* YCdGe in #194: DFT-PBEsol calculated electronic band gap 0.0 eV
* NbNi2 in #227: DFT-r2SCAN formation energy per atom -0.2 eV/atom
* HoCo2Ge2 in I4/mmm: DFT-PBE volume per atom 16 Å^3/atom
* Zr2Pb2C in #164: r2SCAN+rVV10 (remark: the magnetic order is undecided) net spin moment 0.1 μB/atom
* CaY2Te7 in Cmmm: r2SCAN+rVV10, for the best-conducting or the mean polarisation Epl of the lowest plasmon mode (best-conducting or average polarization) 2.26 eV
* antifluorite Rb2Se: DFT-PBEsol lattice parameter along the a axis 7.956 Å, crystal density 3.296 g/cm³, mean nearest-neighbour distance 3.445 Å [measured: a = 8.01 Å (quoted from the D'Ans-Lax handbook), density = 3.22 g/cm³ (cubic, 298 K)]
* MoTaC2 in #164, on the lattice of MoVC2: DFT-PBEsol electronic DOS in a window of about ±0.2 eV centered on the Fermi energy 0.508 states/eV per atom, mean magnitude of the group velocity on the Fermi surface 4.277 10⁵ m/s, ħω_p (directional average) 5.482 eV, Drude plasma frequency for light polarized in the basal plane 5.547 eV, Drude plasma frequency for light polarized along c 5.350 eV, direction-averaged ρλ 7.952 10⁻¹⁶ Ω m²
* WMoSe4 in #59, 2D form, 1 layer: PBE+D3(BJ) cleavage energy Ecl 0.6 J m⁻²
* TiSi2C3 in I-4m2, +2% biaxial strain in the (001) plane: PET-OMat-S (machine-learned potential) strain-induced change in total energy 8.706 meV per atom, average in-plane stress (σxx + σyy)/2 (tensile > 0) 5.933 GPa
* HfNbMo in #91: DFT-PBE volume per atom 19 Å^3/atom
* rock salt SrO in #225: DFT-PBE volume per atom 18 Å^3/atom [measured: volume = 17.19 Å³/atom (298 K, diffraction)]
* Tl3Be2Br11 in #5: r2SCAN+rVV10 crystal density 5.14 g/cm³, energy above the lowest-energy combination of other phases 60 meV per atom, cohesive energy (E_coh) 2.73 eV/atom
* HfRu2Si2 in #139: DFT-r2SCAN crystal density 9.47 g/cm³, cohesive energy (E_coh) 6.44 eV/atom, N(EF) 0.29 per eV per atom
* CaNi5Sn2 in I4/mcm: r2SCAN+rVV10 maximum atomic magnetic moment μ_max 0.66 μ_B, μ0M 0.21 T, magnitude of the spin polarization at the Fermi level 52 %, energy advantage of parallel spin alignment over the best alternative arrangement 1 meV per magnetic atom
* cubic CdSe in #216, -1.6% biaxial strain in the (001) plane: Stillinger-Weber (force field) strain-induced change in total energy 4.267 meV per atom, average in-plane stress (σxx + σyy)/2 (tensile > 0) -1.573 GPa
* D022-TiGa3 in #139: rev-vdW-DF2 electronic DOS in a window of about ±0.2 eV centered on the Fermi energy 0.368 states/eV per atom, mean magnitude of the group velocity on the Fermi surface 5.456 10⁵ m/s
* Pb2HgO2Br2 in #12: rev-vdW-DF2 volume per atom 23 Å^3/atom
* K3Au3As2 in R-3m: r2SCAN+rVV10 volume per atom 27 Å^3/atom
* CaLa4Si3O13 in P63: DFT-r2SCAN crystal density 5.12 g/cm³, energy above the lowest-energy combination of other phases -41 meV per atom, cohesive energy (E_coh) 6.84 eV/atom
* Zr2NbCN2 in #107: DFT-PBEsol bulk elastic modulus 274 GPa
* Si2GeSn in #160, Ga_Sn center, 1 in 7: DFT (LDA) calculated gap between the highest occupied and lowest unoccupied levels 0.000 eV
* CuAu-ordered Ga2PAs, +1.5% biaxial strain in the (001) plane: GW (G₀W₀@PBE) calculated electronic band gap 1.6 eV [measured: unstrained Ga2PAs (alloy, F-43m): band gap = 2.0 eV (300 K)]
* Sr5Ca3Si4 in #6: DFT-r2SCAN net spin moment 0.0 μB/atom
* NaHfRuH6 in F-43m: DFT-r2SCAN formation energy per atom -0.3 eV/atom
* NaPt4Si4 in #97: the RPA on formation and cohesion (on PBEsol's orbitals) formation energy in the random phase approximation -0.65 eV/atom
* Y2NiIr in Amm2: DFT-r2SCAN bulk elastic modulus 97 GPa
* CsKSnF6 in #156: DFT (LDA) calculated electronic band gap 5.5 eV
* CuAlSn2P4 in #82: DFT-r2SCAN average electron effective mass 0.27 mₑ
* Sr2GaSbO6 in #87: r2SCAN, with polar phonons by Feynman's polaron electron large-polaron effective mass 0.400 mₑ
* PdP2(100) in #15: DFT-r2SCAN work function Φ 5.2 eV
* CaF2 in #141: DFT-PBE crystal density 2.33 g/cm³, cohesive energy (E_coh) 5.28 eV/atom [measured: CaF2 (CaF2 type, Fm-3m): density = 3.18 g/cm³; CaF2 (Fm-3m): cohesive energy = 370.6 kcal/mol]
* CsPCl6 in #166: DFT-HSE06 HSE06 band gap 2.54 eV